Simulation summary

| Compound | Symmetry | Case | expt. | Method | Remark | Result |
|---|---|---|---|---|---|---|
| F3 Sb1 | Ama2, #40 | at 0.5 GPa | F3 Sb1 (Ama2) at ambient pressure: optical gap = 4.3 eV (UV-vis-NIR absorption edge) | DD-RSH-CAM | - | computed E_g 7.48 eV |
| CaUS3 | Pnma | - | - | r2SCAN | - | hole effective mass along b 1.5 m_e; hole eff. mass (a direction) 14 m_e |
| amorphous Ge43Te33Se24 | - | - | - | r²SCAN+rVV10 | a learned potential made the glass | volumetric mass density 5.110 g/cm3; E-modulus 24.244 GPa; average number of nearest neighbors per atom 2.857; bond length (mean) 2.598 Å; energy of formation -0.032 eV per atom |
| Ti0.625Zr0.375O2 | Pbca, #61 | randomly mixed alloy | - | HSE06 | - | computed E_g 4.20 eV |
| Bi1 Mn1 O5 V1 | P-1, #2 | - | - | r²SCAN+U | - | absolute value of eQV_zz/h at the manganese nucleus 18.0 MHz; frequency of the uppermost Mn NQR line 5.34 MHz; principal EFG component V_zz at the V site 1.00 ×10²¹ V/m²; electric field gradient asymmetry η at the vanadium nucleus 0.22; absolute value of eQV_zz/h at the vanadium nucleus 1.25 MHz; frequency of the uppermost V NQR line 0.267 MHz |
| In3GaO6 | Ia-3 | electrons | - | HSE06 + spin-orbit coupling | - | Seebeck coefficient at 600 K and a carrier concentration of 1e+18 cm⁻³ -394 μV/K; Seebeck coefficient at 600 K and a carrier concentration of 1e+19 cm⁻³ -205 μV/K; Seebeck coefficient at 600 K and a carrier concentration of 1e+20 cm⁻³ -66 μV/K |
| Ba2 C2 F3 O6 Y1 | Pbcn, #60 | - | - | r²SCAN shifted to the HSE06 gap | - | long-wavelength limit of the optical refractive index n_∞ 1.65; high-frequency relative permittivity 2.71; RI at 589 nm 1.66; long-wavelength birefringence 0.054; birefringence Δn at 589 nm 0.056; Abbe number (ν_d) 70 |
| CaCuMgVSe4 | P21/m | - | - | r2SCAN | - | ρ_calc 4.63 g/cm3; E_hull (compound itself excluded from the hull) 119 meV atom⁻¹; cohesive energy 4.01 eV per atom |
| SrV2O5 | Pmmn | (011) surface | - | r2SCAN | - | surface energy γ 0.83 J/m^2 |
| amorphous 71GeO2·29Ta2O5 | - | - | - | r²SCAN+rVV10 | a learned potential made the glass; this method failed its lab check; its conductivities tend to be low | AF thermal conductivity at 100 K 0.351 W m-1 K-1; AF thermal conductivity at 150 K 0.457 W m-1 K-1; AF thermal conductivity at 200 K 0.528 W m-1 K-1; AF thermal conductivity at 250 K 0.580 W m-1 K-1; AF thermal conductivity at 400 K 0.671 W m-1 K-1; AF thermal conductivity at 500 K 0.703 W m-1 K-1 |
| CaFe2O4-type BaLa2O4 | - | - | - | HSE06 | - | computed minimum vertical gap between the valence and conduction bands 4.62 eV; computed band gap with SOC 4.50 eV |
| antifluorite Mg2Si | - | substitutional Sc on the Mg site (ScMg) | - | r²SCAN with HSE06 band edges | further charges may be stable | (+/0) donor level above the valence band 0.55 eV; (+/0) donor level below the conduction band 0.01 eV |
| Ru1 Si2 | Cmce, #64 | - | Ru1 Si2 (phase not stated): formation enthalpy = -16 kcal/mol (298 K) | r2SCAN | - | formation enthalpy -0.56 eV per atom |
| O4 Sb1 Y1 | C2/c, #15 | - | - | r2SCAN | without LO-TO splitting | highest-frequency Γ mode without LO–TO splitting 744 cm⁻¹ |
| In1 O20 Ru4 Sr10 | I4/m, #87 | - | - | r2SCAN | - | local magnetic moment on Ru 1.19 μB |
| Au1 Y4 Zn3 | P4/mmm, #123 | - | - | r2SCAN | - | distance between the nearest yttrium and zinc atoms 3.06 Å; distance between the nearest yttrium and gold atoms 3.09 Å |
| Al8 Ca1 Pd4 | I4/mmm, #139 | - | - | r2SCAN | - | R(450 nm) 52 %; R(550 nm) 51 %; R(633 nm) 54 %; R(650 nm) 56 % |
| C4 Cl3 Co1 O4 Si1 | R3, #146 | - | - | HSE06+BSE | - | lowest dipole-allowed exciton energy 3.098 eV; refractive index at λ = 589 nm from the Bethe–Salpeter equation 1.794 |
| Pt1 Se8 Ti3 | P-3m1, #164 | on the lattice of Hf3PtSe8 | - | r²SCAN+D3(BJ) | - | frequency of the lowest Γ-point optical mode (negative values denote imaginary frequencies) 13.09 cm⁻¹ |
| Ag2 F1 Pd1 | P-6m2, #187 | - | - | r2SCAN | - | shear modulus 28.8 GPa; E-modulus 79.9 GPa; Poisson's ratio ν 0.39; ρ_calc 9.65 g/cm3; incompressibility K 116 GPa; Ranganathan–Ostoja-Starzewski anisotropy index 1.3 |
| Ir1 Mg4 Rh1 Sn2 | P-6m2, #187 | neutral Rh on the Mg site (RhMg) (next to 1 Ir, 4 Mg, 3 Rh and 3 Sn), 32-atom cell, from the pure elements | - | BEEF-vdW | doubtful: it includes the strain energy of another functional's geometry | ΔE_f 0.09 eV |
| monoclinic InNbO4 | - | - | - | r2SCAN | - | stiffness coefficient c44 69.9 GPa; stiffness coefficient c55 92.9 GPa; stiffness coefficient c66 59.7 GPa; stiffness coefficient c15 0.8 GPa; stiffness coefficient c25 -9.6 GPa; stiffness coefficient c35 19.3 GPa |
| Cu1 Ge1 Zr1 | Pnma, #62 | - | - | r2SCAN | - | absolute value of eQV_zz/h at the copper nucleus 7.54 MHz; frequency of the uppermost Cu NQR line 3.98 MHz; principal EFG component V_zz at the Ge site 7.20 ×10²¹ V/m²; electric field gradient asymmetry η at the germanium nucleus 0.20; absolute value of eQV_zz/h at the germanium nucleus 34.1 MHz; frequency of the uppermost Ge NQR line 5.67 MHz |
| LaNi2 (111) on top of hexagonal BN (0001) | - | - | - | r²SCAN+rVV10 | this method failed a lab check: work of separation | work of separation W_sep 0.61 J/m^2 |